Calculated properties

Crystal & Space group & Case & Functional & Remark & Result & experiment \\
\hline
TiNb$_2$Si$_5$Ge & C2 & - & optB88-vdW & doubtful: it includes the strain energy of another functional's geometry & E$_{form}$ -0.37 eV per atom & - \\
Sr$_3$CuO$_2$(O$_2$)$_2$ & P2$_1$/c & - & r²SCAN+U+rVV10 & - & ρ$_{calc}$ 4.97 g/cm³; decomposition energy (negative if stable) 44 meV per atom & - \\
LiGeP & P3m1 & - & DFT (PBEsol) & - & min. optical phonon freq. at Γ (imag. as negative) 143.5 cm-1; relative permittivity ε$_r$ (electronic contribution, averaged over directions) 12.20; zero-frequency electronic refractive index (directional average) 3.492 & - \\
SrLaAuSe$_2$S & Cmcm & vacant Se site & r²SCAN+rVV10 with HSE06 band edges & further charges may be stable & spectral width of the emission at T = 300 K (e⁻ capture, initial q = +2) 0.50 eV & - \\
Ba$_2$Ni & P4$_2$/mnm & - & DFT (r2SCAN) & - & R at λ = 450 nm 52 %; R at λ = 550 nm 55 %; R at λ = 633 nm 56 %; R at λ = 650 nm 56 % & - \\
CaLu$_2$O$_4$ & Cmcm & at 300 K & DFT (r2SCAN) & - & wavenumber below which modes carry 50% of the heat in a polycrystal with 100 nm grains 92 cm-1; wavenumber below which modes carry 90% of the heat in a polycrystal with 100 nm grains 233 cm-1 & - \\
LaCoRuB$_2$ & I$\bar{4}$m2 & - & DFT (r2SCAN) & - & 11 component of the elastic stiffness tensor in Voigt notation 287 GPa; 12 component of the elastic stiffness tensor in Voigt notation 98.0 GPa; 13 component of the elastic stiffness tensor in Voigt notation 67.8 GPa; 33 component of the elastic stiffness tensor in Voigt notation 183 GPa; 44 component of the elastic stiffness tensor in Voigt notation 38.1 GPa; 66 component of the elastic stiffness tensor in Voigt notation 126 GPa & - \\
NiCo3O8 & R-3m & - & r²SCAN+U+rVV10 & - & Ni-projected mean phonon frequency 375 cm-1; Co-projected mean phonon frequency 350 cm-1; O-projected mean phonon frequency 515 cm-1 & - \\
RuZnP & Pnma & - & DFT (r2SCAN) & - & E$_{form}$ -0.40 eV per atom & - \\
hexagonal phosphorus(V) oxide & R3c & - & r²SCAN+rVV10 & - & cell volume per atom 13.6 Å³ per atom & volume 14.59 Å³/atom (diffraction) \\
YFe3Ge2 & P63/mmc & - & DFT (r2SCAN) & - & width of the energy range where the principal components of Re ε differ in sign 0.00 eV; average imaginary part of the interband relative permittivity (800–2500 nm) 33 & - \\
Mg$_4$Zn$_2$In$_5$ & P2/m & - & DFT (r2SCAN) & metallic, and in good metals electrons carry most of the heat & bulk/shear modulus ratio 3.20; v$_l$ 3.54 km/s; v$_t$ 1.66 km/s; v$_m$ 1.87 km/s; Debye characteristic temperature 200 K; minimum lattice thermal conductivity κ$_{min}$ 0.49 W/mK & - \\
AuAsS & Pca2$_1$ & substitutional P impurity at the S site & r²SCAN+rVV10 with HSE06 band edges & - & number of singly occupied orbitals in the 0 charge state 1; number of singly occupied orbitals in the -1 charge state 0.00 & - \\
TiAt$_2$Br & Amm2 & - & r²SCAN+rVV10 & - & hole effective mass along a 0.77 m0; m$_h$* along c 4.5 m0; hole mass along the b-axis 14 m0 & - \\
Y2VB6 & P6/mmm & - & DFT (r2SCAN) & - & imaginary part of the interband dielectric function at 3 eV 11; imaginary part of the interband dielectric function at 5 eV 9.6 & - \\
ullmannite-type PdSbS & P213 & (100) surface, ending in SbS over Pd & DFT (r2SCAN) & - & surface energy γ 0.49 J m-2 & - \\